NiSeO4 in C2/c
functional: r²SCAN+U
shear modulus: 17.9 GPa
Young's modulus: 43.4 GPa
Poisson ratio: 0.21
density: 4.02 g/cm³
hydrostatic bulk modulus: 23.1 GPa
universal anisotropy index: 5.0
measured: NiSeO4 (NiSO4 type, Cmcm): density 4.808 g/cm³ (298 K, X-ray density, X-ray powder diffraction)

EuVO4 in I41/amd
functional: r²SCAN
vibrational free energy (50 K): 69 meV/atom
vibrational free energy (100 K): 67 meV/atom
vibrational free energy (200 K): 57 meV/atom
vibrational free energy (298 K): 38 meV/atom
vibrational free energy (600 K): -52 meV/atom
vibrational free energy (1000 K): -227 meV/atom

V4AgGaC2 in P-6m2
functional: r²SCAN
colour CIELAB (L*): 77
colour CIELAB (a*): 1
colour CIELAB (b*): 2
colour CIELAB (C*): 2

Sr2Ni3PtSb4 in P-4m2
functional: r²SCAN
absorption of a small sphere in water (400 to 700 nm): 23 μm²/μm³
absorption of a small sphere in water (700 to 1350 nm): 8.0 μm²/μm³

Sc2C (10-10) on a Ca4Bi2O (001) substrate
functional: r²SCAN+rVV10
remark: this method failed a lab check: work of separation
work of separation: 1.00 J/m²

Rb2CaSe2O8 in R-3m
functional: GGA-PBEsol
shear modulus (Hill average): 20.04 GPa
Young's modulus (Hill average): 51.98 GPa
elastic constant C11: 69.99 GPa
elastic constant C12: 34.60 GPa
elastic constant C13: 23.92 GPa

Ga2S3 (digallium trisulfide) in Cmc21, absolute temperature 600 K
functional: r²SCAN+rVV10
frequency below which heat is carried (50%): 41 cm-1
frequency below which heat is carried (90%): 129 cm-1

nine-layer rhombohedral barium ruthenium trioxide
functional: r²SCAN
lattice constant a: 5.754 Å
lattice constant c: 21.58 Å
measured: a = 5.75, c = 21.6 Å (9R, ceramic)

LiC2O2 in C2/m
functional: GGA-PBEsol
formation energy: -1.1 eV/atom

Co3Ti(PO4)4 in Pm
functional: r²SCAN+U
volume: 11 Å³/atom

KIBrF in R3m
functional: r²SCAN+rVV10
formation energy: -1.5 eV/atom

LaAlSeS in Pm, (001)-plane biaxial strain: -1.6%
functional: HISS
lowest optical phonon at the zone centre (negative if imaginary): 127.7 cm⁻¹

C10H30N4NiO6 in P-1
functional: r²SCAN+rVV10
mean electron effective mass: 43.00 m_e

Ge6SiC in R3m, ε_[0001] = +1%, uniaxial
functional: optB86b-vdW
density of states within about 0.2 eV of the Fermi level: 0.076 states/eV per atom

AlFBrI in R3m, same cell size and shape as ScFBrI
functional: BEEF-vdW
lowest optical phonon at the zone centre (negative if imaginary): -212.1 cm⁻¹

Ca3(AsO4)2 (calcium orthoarsenate) in R-3m, holes
functional: HSE06+SOC
Seebeck coefficient at 300 K (doping 1e+18 per cm³): 723 μV/K
Seebeck coefficient at 300 K (doping 1e+19 per cm³): 525 μV/K
Seebeck coefficient at 300 K (doping 1e+20 per cm³): 330 μV/K
Seebeck coefficient at 300 K (doping 1e+21 per cm³): 151 μV/K

NiSbS (nickel antimonide sulfide) in P213
functional: r²SCAN
elastic constant (C11): 191 GPa
elastic constant (C12): 57.5 GPa
elastic constant (C44): 51.0 GPa

TbNiGe2 in Cmcm
functional: r²SCAN
unscreened plasma energy of free electrons: 4.60 eV
least unscreened plasma energy over polarisations: 3.56 eV
lowest plasmon: 16.58 eV
sunlight absorbed by an opaque piece: 45 %
daylight through a 10 nm film: 28 %
width of hyperbolic range: 0.00 eV

As2Te3 in C2/m
functional: HSE06+D3
formation energy: 0.0 eV/atom
measured: formation enthalpy -9 kcal/mol, or -0.0781 eV/atom (298 K)

YbGd2In3 in P-3m1
functional: HSE06
calculated band gap: 0.0 eV

RhCuZn6 in Pmm2
functional: r²SCAN
unscreened plasma energy of free electrons: 6.32 eV
least unscreened plasma energy over polarisations: 4.90 eV
lowest plasmon: 13.80 eV
plasmonic quality −ε1/ε2 at 633 nm: 0.56
sunlight absorbed by an opaque piece: 32 %
daylight through a 10 nm film: 27 %

CuFeV4O12 in C2
functional: r²SCAN+U
isochoric specific heat at 298 K: 0.643 J/(g K)

W2MoCr in Fm-3m, on the lattice of V2MoCr
functional: LDA
net magnetic moment: 0.0 μB/atom

LuB2C2 in I4/mcm
functional: rev-vdW-DF2
volume: 10 Å³/atom
measured: LuB2C2 (P4/mbm): volume 9.76 Å³/atom (diffraction)

LaTe2 (lanthanum ditelluride) in Immm
functional: r²SCAN+rVV10
electron mass (along b): 0.098 m_e
electron mass (along c): 8.2 m_e
electron mass (along a): 24 m_e

NiBi2 in C2/m
functional: rev-vdW-DF2
lowest optical phonon at the zone centre (negative if imaginary): 48.80 cm⁻¹

Bi2MgF12 in P-1
functional: r²SCAN+rVV10
elastic constant (C44): 22.2 GPa
elastic constant (C55): 23.8 GPa
elastic constant (C66): 20.1 GPa
elastic constant (C14): -5.7 GPa
elastic constant (C15): -3.7 GPa
elastic constant (C16): 4.1 GPa

Ni2RhIn in F-43m, double counting: fixed, bands: r2scan, kelvin: 600
functional: r²SCAN+DMFT at 600 K with a fixed double counting
magnetic ions' share of the states at the poorer edge of the gap by DMFT, taken as 0 if there is no gap or a wide band sets it: 0.00 %

La6C2O3N in C2/m
functional: r²SCAN
reflectance (450 nm): 19 %
reflectance (550 nm): 21 %
reflectance (633 nm): 21 %
reflectance (650 nm): 21 %

La6InSn2 (10-10) surface in P-62m, film 22.6 angstroms in thickness
functional: r²SCAN+D3(BJ)-ATM
work function: 2.8 eV

C32H28Cl2CuN4O2 in P-1
functional: r²SCAN+rVV10 shifted to the HSE06 gap
refractive index at long wavelengths: 1.84
electronic permittivity: 3.38
refractive index at 589 nm: 1.91
birefringence at long wavelengths: 0.247
birefringence at 589 nm: 0.302
onset of direct absorption at 1 per μm: 2.93 eV

LiFeN in Pnma
functional: r²SCAN
hole mass (along b): 2.6 m_e
hole mass (along c): 3.8 m_e
hole mass (along a): 8.8 m_e